{"compound": "Ti8In intermetallic", "space_group": "I4/mmm", "method": "mBEEF", "calculated band gap [eV]": 0.00}
{"compound": "CoFe(PO4)F", "space_group": "Cc", "experimental value": "volume 11.29 Å³/atom (diffraction)", "method": "r²SCAN+U", "V/N [Å3/atom]": 11.3}
{"compound": "BaSrPd4In2 intermetallic", "space_group": "P-6m2", "method": "r2SCAN meta-GGA", "elastic shear modulus [GPa]": 21.7, "Young modulus [GPa]": 57.0, "Poisson's ratio σ": 0.31, "mass per unit volume [g/cm³]": 7.33, "bulk modulus −V(∂P/∂V) [GPa]": 46.4, "elastic anisotropy index Aᵁ": 1.0}
{"compound": "CoNi2Pd2Cu3", "space_group": "P4mm", "method": "DFT (PBEsol)", "V/N [Å3/atom]": 11.9}